Computed values

formula	symmetry	method	result	experiment
CuS2F	C222_1	r2SCAN+rVV10	rigidity modulus 23.7 GPa; Young modulus 61.2 GPa; Poisson coefficient 0.29; density 3.87 g/cm3; K 30.9 GPa; universal anisotropy index A^U 5.8	-
ZrPdZnAl	F-43m	r2SCAN meta-GGA	ε1 at 633 nm -1.1; absorptive part ε2 of the complex permittivity for 633 nm light 15	-
Sc4Ru2CuIn	R-3m	r2SCAN meta-GGA	interband part of Im ε(ω) at a photon energy of 3 eV 12; interband part of Im ε(ω) at a photon energy of 5 eV 8.7	-
Ti2Nb3CN4	P-6m2	DFT (PBEsol)	second-order elastic constant C33 768.5 GPa; second-order elastic constant C44 42.13 GPa; Poisson's ratio (Voigt–Reuss–Hill average) 0.329	-
TiCo2Ge	P4_2/mmc	PBEsol+DMFT	largest long-lived d-shell local moment in the paramagnetic state 0.389 μ_B; instantaneous d-shell moment (maximum over sites) 1.599 μ_B; quasi-particle mass in units of the bare band mass 1.587	-
Nb2SiTe4	P2/m	HSE06 hybrid DFT	calculated band gap 0.0 eV	Nb2SiTe4 (monoclinic layered, P21/c): band gap 0.3 eV (single crystal, 77 K, ARPES)
Hf2Mn	Cmcm	r2SCAN meta-GGA	atomic volume 20 Å³/atom	-
KPHSe3	C2/m	r2SCAN with spin–orbit coupling	spin-orbit-induced spin splitting in the valence band 0.00 meV; valence-band spin-splitting coefficient α 0.00 eV Å; SOC-induced conduction-band spin splitting 0.00 meV; conduction-band spin-splitting coefficient α 0.00 eV Å	-